Laboratory data

formula & method & volume of the unit cell [Å³] \\
\hline
C (graphite, P63/mmc, 4 atoms per cell) & experiment & 35.18 \\
KLuS2 (R-3m, hexagonal axes, Z = 3, 301 K, diffraction) & experiment & 295.4 \\
Ca2SiO4 (P21/c, 28 atoms per cell, diffraction) & experiment & 344.9 \\
CaRuO3 (Cmcm, 20 atoms per cell, powder XRD) & experiment & 223.3 \\